Simulation summary

HSE06 hybrid DFT run on FeTlTe2 in C2/m finished: calculated direct gap Eg^dir = 1.19 eV, calculated SOC-corrected band gap = 0.82 eV [experimental value: FeTlTe2 (phase not stated): band gap = 0.42 eV (electrical conductivity vs temperature)]
r2SCAN meta-GGA run on α-cuprous tetrachloroaluminate finished: calculated direct gap Eg^dir = 3.20 eV [experimental value: optical gap = 4.3 eV (powder, diffuse reflectance edge)]